Calculated properties

At the r²SCAN level, hexagonal BiHf4S3 (space group P-6m2) shows a cell volume per atom of 18.8 Å³/atom.
According to r2SCAN+U, triclinic CoSn(SO4)2 (space group P-1) has a cell volume per atom of 13.1 Å³/atom.
According to OFR2, cubic Cu7Cd (space group Fm-3m) (at 10 GPa) has a cell volume per atom of 11.7 Å³/atom.
According to r2SCAN+rVV10, monoclinic Sr8PtGa2 (space group C2/m) has a cell volume per atom of 41.9 Å³/atom.
According to PET-MAD-S 1.6 (machine-learned potential), tetragonal La4MgAgPb2 (space group P4/nmm) (2 + 2 superlattice) (remark: doubtful: it relaxed to a cell whose proportions differ from the given one's by over 8%) has a cell volume per atom of 31.0 Å³/atom.
According to GGA-PBEsol, Cu3AgP8 (space group P21) has a cell volume per atom of 16.2 Å³/atom.
According to SevenNet-0 (machine-learned potential), rhombohedral Hf3In2 (space group R-3m) (at 2 GPa) has a cell volume per atom of 21.6 Å³/atom.
At the LDA level, orthorhombic SrAg3 (space group Pnma) shows a cell volume per atom of 21.5 Å³/atom.
At the r²SCAN level, tetragonal ZrS (space group P4/nmm) (-3% biaxial strain in the (110) plane) shows a cell volume per atom of 17.1 Å³/atom. In the lab, unstrained ZrS (P4/nmm) shows a volume of 19.88 Å³/atom (diffraction).
At the GGA-PBEsol level, tetragonal KMgSb (space group P4/nmm) shows a cell volume per atom of 31.3 Å³/atom. When it is measured, the volume is 31.65 Å³/atom (diffraction).
At the SOGGA11 level, monoclinic Sr2Ni6Sn (space group C2/m) shows a cell volume per atom of 18.8 Å³/atom.
At the GGA-PBEsol level, tetragonal Sc7HfO4N4 (space group P4/mmm) shows a cell volume per atom of 10.9 Å³/atom.
At the r²SCAN level, WCo3Al2 (space group P4/mmm) shows a cell volume per atom of 11.7 Å³/atom.
According to r2SCAN+rVV10, delafossite CoPdO2 (space group R-3m) has a cell volume per atom of 10.1 Å³/atom.
At the r2SCAN+rVV10 level, orthorhombic TbFe(CN)6·4H2O (space group Cmcm) shows a cell volume per atom of 11.9 Å³/atom.
According to r²SCAN, Ba2Sr3BiCuTi5O18 (space group P3) has a cell volume per atom of 12.3 Å³/atom.
At the r²SCAN level, tetragonal Hf2Sn (space group I4/mmm) (-1.5% biaxial strain in the (001) plane) shows a cell volume per atom of 21.3 Å³/atom.
According to GGA-PBEsol, Na2CaNb3N6 (space group C2/m) has a cell volume per atom of 11.7 Å³/atom.
At the r²SCAN level, tetragonal Pt8Al (space group I4/mmm) shows a cell volume per atom of 15.0 Å³/atom.
According to r²SCAN, Na3CrV2Se6 (space group C2/m) has a cell volume per atom of 20.9 Å³/atom.
According to r2SCAN+rVV10, tetragonal Cs2PaOI5 (space group I4mm) has a cell volume per atom of 44.0 Å³/atom.
At the PET-OMAD-S (machine-learned potential) level, cubic K2NbAsO6 (space group Fm-3m) shows a cell volume per atom of 11.6 Å³/atom.
According to GGA-PBEsol, orthorhombic Ge2STe (space group Pmc21) has a cell volume per atom of 29.0 Å³/atom.
At the r²SCAN level, trigonal AmTiSbO6 (space group P312) shows a cell volume per atom of 13.2 Å³/atom.